Calculated properties

Pd$_{2}$Co$_{2}$Fe$_{7}$Mn$_{3}$ [P4mm]
functional: r2SCAN
remark: doubtful: the result may owe much to the strain of another method's geometry
maximum spin magnetic moment on a single atom: 3.047 μB

Al$_{4}$NiCo$_{3}$Mn$_{8}$ [P-43m]
functional: HSE06
remark: doubtful
maximum spin magnetic moment on a single atom: 3.789 μB

SnIrMnZr [F-43m], in the TiMnIrSn lattice
functional: SCAN
maximum spin magnetic moment on a single atom: 0.000 μB

Mn3Cu3Se8 [R-3m], spins parallel
functional: WC
maximum spin magnetic moment on a single atom: 3.149 μB

RuCs$_{4}$O$_{4}$(001) slab [I4/m], 11.8 Å thick film
functional: BEEF-vdW
remark: not the ground state
maximum spin magnetic moment on a single atom: 1.317 μB

Ni$_{2}$NbHfSi$_{4}$ [P4mm]
functional: LDA
remark: doubtful
maximum spin magnetic moment on a single atom: 0.000 μB

wolframite-type MoNiO$_{4}$
functional: r2SCAN
maximum spin magnetic moment on a single atom: 1.638 μB
median ħω of optical transitions: 4.700 eV
expt.: MoNiO4 (C2/m): ordered moment = 1.62 μB (for Ni, 1.5 K, neutron powder diffraction)

HgK$_{2}$Cs$_{2}$As$_{2}$ [R-3m], v$_{Cs}^{0}$, 28 atoms per supercell
functional: DD-r2SCANH
maximum spin magnetic moment on a single atom: 0.096 μB

MnScCsI$_{6}$ [P312], -1.5% biaxial strain parallel to (0001)
functional: LDA
maximum spin magnetic moment on a single atom: 4.505 μB

CuSeO$_{4}$ [C2/c]
functional: N12
maximum spin magnetic moment on a single atom: 0.569 μB
expt.: CuSeO4 (Pnma): ordered moment = 0.9 μB (for Cu, 7.2 K)

MoKCs$_{2}$BrCl$_{5}$ [I4mm]
functional: DD-r2SCANH
maximum spin magnetic moment on a single atom: 2.581 μB

VMgO$_{3}$(110) slab [Cmcm], 14.0 Å thick film
functional: HSE06
maximum spin magnetic moment on a single atom: 0.784 μB

V$_{2}$Zn$_{3}$CaO$_{8}$ [R-3m]
functional: r2SCAN
maximum spin magnetic moment on a single atom: 0.864 μB
E$_{mix}$ (ref. Ca$_{2}$VO$_{4}$ and Zn$_{2}$VO$_{4}$, both Fd-3m): 21.92 meV/atom

FeLaF$_{6}$(001) slab [Fm-3m], 8.5 Å thick film
functional: PBEsol
maximum spin magnetic moment on a single atom: 3.888 μB

Sr2Cr2OSe2F2 [I4/mmm], at 12 GPa
functional: HSE06
maximum spin magnetic moment on a single atom: 3.234 μB

rutile VO$_{2}$ [P4$_{2}$/mnm], udud magnetic order
functional: PBEsol+SOC
remark: doubtful
maximum spin magnetic moment on a single atom: 0.002 μB